First-principles data

## RbCrCl3 [Pm-3m]
r2SCAN+rVV10 results
density: 3.36 g/cm3
cohesive energy E<sub>c</sub>: 3.56 eV/atom
N(E<sub>F</sub>): 0.17 per eV per atom

## nickel orthotellurate (Ni<sub>3</sub>TeO<sub>6</sub>) [Cc, #9]
r2SCAN+U results
maximum magnetic moment on an individual atom: 1.70 Bohr magnetons
μ_0M_s: 0.21 T
ferromagnetic stabilization energy relative to the lowest competing magnetic order: -19.7 meV per magnetic atom
observed: Ni3TeO6 (R3): ordered moment = 2.03 μB (for Ni, neutron powder diffraction)

## GaAl<sub>2</sub>PSb<sub>2</sub> [Cm, #8]
PET-MAD-S 1.6 (machine-learned potential) results
frequency of the lowest Γ-point optical mode (negative values denote imaginary frequencies): 66.20 cm⁻¹
directionally averaged lattice thermal conductivity κ<sub>L</sub> at room temperature: 23.62 W/m-K
Tr(κ<sub>L</sub>)/3 at room temperature with zero isotopic mass variance: 24.14 W/m-K

## MoTe<sub>2</sub> doped to 10^16.5 cm⁻³ with titanium and grown at 675 °C with the anion chemical potential a fraction 1 of the way from the anion-poor to the anion-rich limit
r2SCAN results
log₁₀(p/cm⁻³): 16.50
log₁₀ of the solubility C<sub>sol</sub> in cm⁻³: 18.88
dopant chemical potential relative to saturation: -0.490 eV

## Cs<sub>2</sub>ZrBiAs [C2/m, #12]
r2SCAN results
density: 4.74 g/cm3
energy relative to competing phases: 118 meV/atom
cohesive energy E<sub>c</sub>: 3.17 eV/atom

## Y<sub>2</sub>NiCoO<sub>6</sub> [P2<sub>1</sub>/c, #14]
r2SCAN+U results
density: 6.09 g/cm3
energy relative to competing phases: -6 meV/atom

## hexagonal graphite (carbon)
r2SCAN+D3 results
density: 2.27 g/cm3
energy relative to competing phases: 0 meV/atom
N(E<sub>F</sub>): 0.00 per eV per atom
observed: density = 2.26 g/cm³ (hex)

## thallium(I) borohydride (TlBH<sub>4</sub>) [P4<sub>2</sub>/nmc, #137]
r2SCAN results
mean atomic volume: 13.0 Å³/atom

## LiNi<sub>3</sub>O<sub>4</sub> [C2/m, #12]
r2SCAN+U results
formation energy: -1.37 eV/atom

## PdAu<sub>3</sub>Zn<sub>4</sub> [Im-3m, #229]
r2SCAN results
formation energy: -0.32 eV/atom

## Ca2MnNbO6 [P4/mmm]
CHGNet 0.3.0 (machine-learned potential) results
mean atomic volume: 12.7 Å³/atom

## cesium iodate (CsIO<sub>3</sub>) [R3m, #160], gap: HSE06, wavelength: 589, thickness: 500
r2SCAN+rVV10 with independent particles and HSE06's gap, at 589 nm results
refractive index at 589 nm (for photon energies below the direct gap): 1.94
optical birefringence at λ = 589 nm (provided ħω is below the direct bandgap): 0.192

## Bi<sub>3</sub>ScO<sub>3</sub>F<sub>6</sub> [R-3, #148]
r2SCAN results
high-frequency dielectric constant: 3.47
frequency of the lowest Γ-point optical mode: 49 cm⁻¹
maximum phonon frequency ω<sub>max</sub> at Γ (with NAC): 599 cm⁻¹
lowest principal value of static ε<sub>r</sub>: 11.90

## HfF4 [C2/m]
r2SCAN+rVV10 results
density: 6.81 g/cm3
cohesive energy E<sub>c</sub>: 6.00 eV/atom
observed: HfF4 (C2/c): cohesive energy = 5.97 eV per atom (heats of formation); HfF4 (monoclinic, C2/c): density = 7.13 g/cm³

## DyReSi2 [Cmcm]
r2SCAN results
mean atomic volume: 17.8 Å³/atom

## Bi2Te3-type indium(III) telluride, sheet, 3-layer-thick film
PBE+D4 results
cleavage energy E<sub>cl</sub>: 0.53 J/m^2